First-principles data

AM05 run on YGaAs2 [P-4m2] (remark: without LO-TO splitting) finished: highest phonon wavenumber at q = 0 (without LO–TO splitting) = 225 cm-1
mBEEF run on CsRb2MgBr5 [Immm], -1.5% biaxial strain in the (100) plane finished: strain energy per atom = 2.369 meV/atom, half-trace of the in-plane stress tensor (compression negative) = -0.593 GPa
r2SCAN with HSE06 band edges run on orthorhombic Y₄N₂S₃ [Pnnm, orthorhombic], H interstitial (Hᵢ) finished: transition level ε(1-/1+) measured from the VBM = 1.91 eV, transition level ε(1-/1+) measured down from the CBM = 0.22 eV
r²SCAN run on monoclinic BaIn₂O₄ [P2₁/m, monoclinic] finished: average volume per atom = 15.7 A^3/atom; vs experimental value: BaIn2O4 (P21/c): volume 14.68 Å³/atom (diffraction)
HSE06+D3 run on monoclinic C₄H₄O₂ [P2₁, monoclinic], +1% (001) biaxial strain finished: calculated E_gap = 5.03 eV
Boltzmann equation in PET-MAD, on a structure that the potential relaxed and DFT didn't run on tetragonal ordered CdSb₀.₅As₀.₅P [P4₁, tetragonal], temperature: 300 finished: isotropic average of the lattice thermal conductivity κ_l at 300 K from MLP-based BTE calculations = 2.72 W/m-K, largest eigenvalue of the κ_l tensor at 300 K (MLIP + BTE) = 2.77 W/m-K, lowest directional lattice thermal conductivity at 300 K from the Boltzmann transport equation with a machine-learning interatomic potential = 2.61 W/m-K, max/min LTC anisotropy at 300 K (MLIP-BTE) = 1.06, average lattice thermal conductivity without isotope scattering at 300 K from the Boltzmann transport equation with a machine-learned interatomic potential = 2.74 W/m-K, avg. phonon linewidth/frequency (300 K, BTE, ML potential) = 1.60 %
HSE06 run on orthorhombic La₃Bi₇ [Cmmm, orthorhombic] (remark: doubtful: it includes the strain energy of another functional's geometry) finished: enthalpy of formation = -0.73 eV per atom
r²SCAN run on monoclinic GdTi₄C₂O₄ [P2/m, monoclinic] finished: calculated density = 5.72 g/cc, decomposition energy (negative if stable) = 71 meV/atom, E_coh per atom = 6.91 eV per atom, DOS at E_F = 0.32 per eV per atom